Simulation summary

* Al6P5As [C222]: LAK calculated band gap 2.24 eV
* CuAlSnSe4 [I-4], Sn on the Al site (Sn_Al), defect formation energy minimized over growth conditions: r2SCAN+rVV10 with HSE06 band edges formation energy with Fermi level at valence band top (charge +1) -0.46 eV, formation energy with Fermi level at valence band top (charge -1) 2.34 eV
* Si6CSn4Ge [P1]: HSE formation energy 0.28 eV per atom
* C16H2Br2F10N4 [P-1]: HSE calculated least direct gap 2.78 eV, calculated band gap with spin-orbit coupling 2.74 eV
* MgZnMo2N4 [P-3m1], -1.2% uniaxial strain along [0001]: PET-OMat-S (machine-learned potential) volume 9.9 Å³ per atom
* K3AsF6 [P21/c]: r²SCAN electron mass (at 13° from a) 1.6 m_e, electron mass (along b) 2.1 m_e, electron mass (at 13° from the normal to the ab plane) 2.7 m_e
* La4Zn2InAl [R-3m]: r²SCAN unscreened plasma energy of free electrons 2.57 eV, least unscreened plasma energy over polarisations 2.41 eV, lowest plasmon 11.69 eV, plasmonic quality −ε1/ε2 at 633 nm 0.08, sunlight absorbed by an opaque piece 40 %, daylight through a 10 nm film 19 %
* CdHf3N4 [Pm-3m]: AM05 density of states within about 0.2 eV of the Fermi level 0.159 states/eV per atom
* Y2RuSn2 [Ibam]: r²SCAN permittivity at 633 nm (ε1) 1.4, permittivity at 633 nm (ε2) 14
* β-silicon nitride, B–H complex (B_Si–H_i): HSE transition level above valence band (0/-2) 4.12 eV, transition level below conduction band (0/-2) 1.66 eV
* NaMoSiO5 [C2/c]: r2SCAN+U field gradient Vzz (Na) 1.40 ×10²¹ V/m², field gradient's asymmetry (Na) 0.38, quadrupole coupling size (Na) 3.53 MHz, highest NQR line (Na) 1.81 MHz, field gradient Vzz (Mo) -10.9 ×10²¹ V/m², field gradient's asymmetry (Mo) 0.71
* GaAl3Sb4 [P-43m]: r2SCAN+rVV10 rms displacement along one axis at 298 K (Ga) 0.107 Å, rms displacement along one axis at 298 K (Al) 0.105 Å, rms displacement along one axis at 298 K (Sb) 0.098 Å
* BaCaSn4 [F-43m]: r²SCAN unscreened plasma energy of free electrons 2.07 eV, lowest plasmon 11.69 eV, plasmonic quality −ε1/ε2 at 633 nm 1.3, sunlight absorbed by an opaque piece 24 %, daylight through a 10 nm film 35 %, mean interband ε2 from 800 to 2500 nm 85
* HfIrRhNi [Pmmm], neutral Rh on the Ni site (Rh_Ni), 32-atom simulation cell: r²SCAN density of states within about 0.4 eV of the Fermi level 0.779 states/eV per atom
* Nb5Ir [Cmmm]: r²SCAN reflectance (450 nm) 63 %, reflectance (550 nm) 65 %, reflectance (633 nm) 65 %, reflectance (650 nm) 65 %
* Ag7Au2In2Sn [Imm2]: r²SCAN states at the Fermi level 0.25 per eV per atom
* V8Au(110) surface [I4/mmm], 18.8 Å thick: GGA-PBEsol density of states within about 0.2 eV of the Fermi level 1.227 states/eV per atom
* FeAmO3 [Pnma]: HSE calculated band gap 2.76 eV
* As2Se3 [P-1]: HSE calculated band gap 1.90 eV [experiment: As2Se3 (amorphous): optical gap = 1.8 eV (approximate)]
* Na3CrPu2Se6 [C2/m]: r²SCAN hole mass (at 4° from a) 0.32 m_e, hole mass (along b) 1.2 m_e, hole mass (at 4° from the normal to the ab plane) 4.7 m_e
* GdPtP [P-6m2], (10-10) surface, ending in P over Pt: r²SCAN work function 5.65 eV
* InAlSb2 [R3m], substitutional Si impurity at the Al site (Si_Al) (site 2 of 2), 1-in-8 replacement: GGA-PBEsol calculated gap between filled and empty levels 0.000 eV
* antiperovskite Sr3SbN: r2SCAN+rVV10 highest phonon frequency 426 cm-1, highest longitudinal phonon frequency at gamma 361 cm-1, mean phonon frequency 152 cm-1, Debye temperature of the mean phonon frequency 291 K, widest phonon gap 28 cm-1, zero point energy 28.2 meV/atom
* Sc6As5Se [C2/m]: PET-MAD-S 1.6 (machine-learned potential) (remark: without LO-TO splitting) highest zone-center phonon frequency 259 cm⁻¹
* La3SnO [C2/m]: r2SCAN+rVV10 formation energy -1.66 eV per atom
* LaHfSbO6 [P312]: r²SCAN calculated band gap 4.09 eV
* Tl2ZrCl4IBr [Cm], biaxially strained by +3% in the (001) plane: r²SCAN energy relative to the unstrained cell 4.115 meV/atom, mean in-plane stress, positive in tension 0.633 GPa
* CoPd2Pt(001) surface [P4mm], Pd-terminated, with Co beneath: r²SCAN work function 4.76 eV
* γ-tellurium dioxide: r2SCAN+rVV10 volume 15.1 Å³ per atom [experiment: volume = 15.23 Å³/atom (diffraction)]
* FeNi14Pd [Amm2]: r²SCAN states at the Fermi level per eV per atom of its element (Fe 3d) 0.44, states at the Fermi level per eV per atom of its element (Ni 3d) 1.04, states at the Fermi level per eV per atom of its element (Pd 4d) 0.33
* calcium neptunate [C2/m]: Boltzmann equation in r2SCAN+rVV10 share of the lattice thermal conductivity that is tunnelling between modes at 300 K by the Boltzmann equation in r2SCAN 2.71 %, mean width of the phonons, as a share of their frequency, at 300 K by the Boltzmann equation in r2SCAN 1.94 %
* Sr2Ag(PO4)2 [C2/m]: r²SCAN electron density of states mass 5.0 m_e, effective density of conduction states at 300 K 2.8e+20 per cm³, distance to the next conduction band of its spin 3.30 eV, hole mass 3.1 m_e, hole density of states mass 4.9 m_e, effective density of valence states at 300 K 2.7e+20 per cm³